Calculated properties

Task: estimate the HSE06 result for the (001) surface of LaYGe3 (Cmcm) (6.0 Å film).
Answer: theoretical band gap 0.00 eV

Q: What does PBEsol give for CaAgZnSi$_2$ (I-4m2, tetragonal) (+1.5% biaxial strain in the (001) plane)?
A: The theoretical band gap is 0.00 eV.

Task: estimate the WC result for TaNb$_2$CN$_2$ (Cm, monoclinic).
Answer: theoretical band gap 0.00 eV

Q: What does LDA give for Sc$_2$GaN$_3$ (Pmmn, orthorhombic) (on the lattice of Sc2AlN3)?
A: The theoretical band gap is 0.59 eV.

Task: estimate the r²SCAN result for Ti$_3$Pt$_2$Au (P4/mmm, tetragonal).
Answer: theoretical band gap 0.00 eV

Task: estimate the r²SCAN result for BaPt$_2$O$_4$ (I4$_1$/a, tetragonal).
Answer: theoretical band gap 0.00 eV

Task: estimate the HSE06+D3 result for FeI$_2$ (P-3m1, trigonal) (remark: D3 may have made this false).
Answer: theoretical band gap 2.29 eV

Task: estimate the HSEsol result for InGa3N4 (Pmm2) (at 8 GPa).
Answer: theoretical band gap 2.22 eV
When InGa3N4 (alloy, P63mc) is measured, the band gap is 2.55 eV (film, 105 nm, 295 K, optical transmission).

Q: What does HSE06 give for a (10-10)-oriented surface of NaIrS$_2$ (P-3m1, trigonal) (9.4 Å film)?
A: The theoretical band gap is 0.87 eV.

Task: estimate the HSEsol result for SrPbV$_2$O$_8$ (P-3, trigonal).
Answer: theoretical band gap 3.81 eV

Q: What does HSE06 give for Lu$_4$Zr$_3$O$_{12}$ (P-1, triclinic)?
A: The theoretical band gap is 5.89 eV.

Task: estimate the r²SCAN result for Ag$_2$Mn$_2$NpS$_6$ (C2/m, monoclinic).
Answer: theoretical band gap 0.00 eV

Task: estimate the HSE06 result for mullite-type LaMn$_2$O$_5$.
Answer: theoretical band gap 3.17 eV

Q: What does HSE06 give for SnNb3S6 (P63/mcm)?
A: The theoretical band gap is 0.00 eV.

Task: estimate the HSE06 result for Nb$_3$SeBr$_6$Cl (P3m1, trigonal).
Answer: theoretical band gap 1.56 eV

Task: estimate the HSEsol result for CaAgSCl (R-3m).
Answer: theoretical band gap 2.80 eV